The first ionization energy of vanadium is 6.75 eV.

The element chromium has a first ionization energy of 6.77 eV.

The measured first ionization energy of manganese is 7.43 eV.

The element iron has a first ionization energy of 7.90 eV.

The first ionization energy of the cobalt atom is 7.88 eV.

What is the first ionization energy of nickel? It is 7.64 eV.

In the gas phase, copper has a first ionization energy of 7.73 eV as a free atom.

In the gas phase, zinc has a first ionization energy of 9.39 eV as a free atom.

In the gas phase, gallium has a first ionization energy of 6.00 eV as a free atom.

Germanium's first ionization energy is 7.90 eV.